ScCoC (C2/m) | r²SCAN | principal EFG component Vzz at the Sc site 1.65 ×10²¹ V/m² | EFG asymmetry (Sc) 0.83 | magnitude of the Sc quadrupole coupling constant 8.79 MHz | highest pure quadrupole resonance frequency of scandium 1.75 MHz | principal EFG component Vzz at the Co site -3.79 ×10²¹ V/m² | EFG asymmetry (Co) 0.78
SeS2 (No. 1), Se 3d5/2 photoelectron line | HSE | BE relative to the VBM 53.60 eV
Sr4AlSb4 (P42/nmc) | r2SCAN+rVV10 | N(EF) with SOC 0.47 per eV per atom
BaInGeF (No. 129) | r2SCAN+rVV10 | Im ε_inter at ħω = 3 eV 12 | Im ε_inter at ħω = 5 eV 5.0
LiInSe2 (Pna21), Se on In's site | r2SCAN+rVV10 with HSE06 band edges | FWHM at 300 K of the luminescence from hole capture by a centre of charge -1 0.36 eV
Mg2ZnMoN4 (No. 121) | r²SCAN | average vibrational frequency of the magnesium atoms 328 cm⁻¹ | average vibrational frequency of the zinc atoms 162 cm⁻¹ | average vibrational frequency of the molybdenum atoms 284 cm⁻¹ | average vibrational frequency of the nitrogen atoms 537 cm⁻¹
RhAsS (P213), carriers: electrons | HSE | smallest vertical energy difference, up to 5 eV, between the electron band and the next band near the conduction band edge in HSE06 0.00 eV
rock salt ZnO (No. 225) | DFT-LDA | atomic volume 9.3 Å3/atom; vs measured: ZnO (P63mc): volume 11.90 Å³/atom (293 K, diffraction)